Calculated properties

crystal & symmetry & system & measured & method & remark & electronic heat capacity coefficient γ [mJ/(mol K²)] \\
\hline
Ti2Zr2O & P4/mmm & +0.8% biaxial strain in the (110) plane & - & PBEsol+DMFT & - & 15.625 \\
Zr2Co2Ga & C2/m & - & - & PBEsol+DMFT & - & 13.275 \\
RuHf3N4 & Cmmm & - & - & PBEsol+DMFT & - & 22.752 \\
Co7Fe2 & P-31m & - & - & PBEsol+DMFT & - & 99.54 \\
Co6TiZr2Sc3 & Cmmm & - & - & PBEsol+DMFT & - & 50.21 \\
NiCo3Ir & Imm2 & -2% biaxial strain parallel to (010) & - & PBEsol+DMFT & - & 48.305 \\
NbAl6 & C2/m & -0.8% uniaxial strain along [001] & - & PBEsol+DMFT & - & 8.183 \\
LuRu2P2 & I4/mmm & - & - & PBEsol+DMFT & - & 4.355 \\
NiLaSi & Fdd2 & - & NiLaSi (I41md): Sommerfeld coefficient = 8.88 mJ/(mol K²) (from the normal-state heat capacity, on a polycrystal) & PBEsol+DMFT & - & 6.426 \\
Co2Rh3 & R-3m & - & - & PBEsol+DMFT & - & 49.650 \\
Pt3PdLa4Si4 & Cc & - & - & PBEsol+DMFT & - & 21.56 \\
VTaSnS6 & P312 & - & - & PBEsol+DMFT & - & 22.437 \\
Co5Cr & Cmmm & - & - & PBEsol+DMFT & - & 36.594 \\
Hf2Ru2C3 & C2/m & - & - & PBEsol+DMFT & - & 9.324 \\
Sn2AuNi & Pmmn & - & - & PBEsol+DMFT & - & 4.296 \\
CuNi2Co & P4/mmm & - & - & PBEsol+DMFT & - & 82.20 \\
L10 PtNi & - & under +1.5% shear between [001] and [100] & unstrained Pt0.5Ni0.5 (alloy, disordered fcc, Fm-3m): Sommerfeld coefficient = 12.81 mJ/(mol K²) (polycrystal, disordered, low-temperature specific heat) & PBEsol+DMFT & - & 14.102 \\
La2ZrTiSiGe & P222 & 2 + 2 superlattice & - & PBEsol+DMFT & - & 23.562 \\
AgRhSr2N & P4/mmm & - & - & PBEsol+DMFT & - & 4.505 \\
TiV2Si2C5 & P3m1 & -0.5% biaxial strain parallel to (0001) & - & PBEsol+DMFT & - & 12.82 \\
Ga5RhSc & P4/mmm & - & - & PBEsol+DMFT & - & 4.886 \\
Ni3Rh2 & - & (0001)-oriented film, parent-cubic {111} orientation, with a thickness of about 10 Å & - & PBEsol+DMFT & - & 41.240 \\
ReMoTiS6 & Cm & - & - & PBEsol+DMFT & - & 4.464 \\
CaMn2NAs & Cmcm & - & - & PBEsol+DMFT & not the ground state & 52.55 \\